Simulation summary

We ran HSE06 on Ra$_{2}$InTaO$_{6}$ (Fm$\bar{3}$m, cubic) and found that its calculated band gap is 5.65 eV. We ran HSE06 on the point defect O$_{P}$ in BaCaMgAsP (Cmc2$_{1}$, orthorhombic) and found that its transition level above valence band (+1/0) is 1.24 eV and its transition level below conduction band (+1/0) is 0.08 eV. We ran r²SCAN+rVV10 on KTlTcCl$_{6}$ (P$\bar{3}$1c, trigonal) and found that its distance to the next valence band of its spin is 0.09 eV. When L1₂-ordered Pd$_{3}$Ag is calculated with vdW-DF2, the volume is 17.6 Å³/atom. In experiments on PbSO4 (Pnma), a = 8.48 Å (synchrotron powder XRD, on the paper's own axes). When anglesite (lead sulfate) (Pnma, orthorhombic) is calculated with HSE06, the lattice constant a is 8.544 Å, the lattice constant b is 5.494 Å and the lattice constant c is 7.076 Å. We ran r²SCAN with HSE06 band edges on a Ce dopant on a Pb site in Pb2ZrTiO6 (R3m, No. 160) (3a (0, 0, 0.5)) (remark: further charges may be stable) and found that its unpaired electrons (charge +2) is 0.00 and its unpaired electrons (charge +1) is 1. When Tl$_{2}$NbBr$_{6}$ (P2$_{1}$/c, monoclinic) is calculated with r²SCAN+rVV10, the effective density of valence states at 300 K is 1.1e+20 per cm³, the distance to the next valence band of its spin is 0.00 eV and the distance to the valence top of the other spin is 1.56 eV. We ran r²SCAN+rVV10 with HSE06 band edges on NaInS$_{2}$ (10$\bar{1}$4) covered by TlInS$_{2}$ (10$\bar{1}$2), coincidence cell 2 and found that its valence offset (film less substrate) is 0.780 eV and its conduction offset (film less substrate) is -1.24 eV. When K2SiAs2 (Ibam) is calculated with r²SCAN+rVV10, the density is 2.94 g/cm³, the energy above competing phases is -87 meV/atom and the cohesive energy is 3.14 eV/atom. As measured, Mg2SiO4 (beta, Imma) at ambient pressure has a refractive index of 1.702 (mean index of birefringent phase). We ran HSE06 on wadsleyite (magnesium orthosilicate) (Imma, orthorhombic) (external pressure of 10 GPa) and found that its onset of strong absorption (10 per μm) is 8.547 eV, its reflectance at 589 nm is 5.725 %, its refractive index at 589 nm is 1.629, its extinction coefficient at 589 nm is 0.000, its refractive index at 193 nm is 1.761 and its extinction coefficient at 193 nm is 0.000. We ran r2SCAN on the 193Ir Mössbauer spectrum of Mg2IrAl (P63/mmc) and found that its isomer shift against Ir metal (Ir) is 1.01 mm/s. We ran r²SCAN+rVV10 on BaYAuSe3 (Cmcm) and found that its formation energy is -1.75 eV/atom.